Calculated properties

With r²SCAN, we obtain for alpha-Na2MoO4 a heat capacity at 50 K and constant volume of 23.1 J/(mol K), a heat capacity at 100 K and constant volume of 67.2 J/(mol K), a heat capacity at 200 K and constant volume of 114.8 J/(mol K), a heat capacity at 298 K and constant volume of 135.8 J/(mol K), a heat capacity at 600 K and constant volume of 161.0 J/(mol K) and a heat capacity at 1000 K and constant volume of 169.4 J/(mol K). In the lab, it shows a heat capacity of 141.7 J/(mol K) (298.15 K, evaluated compilation).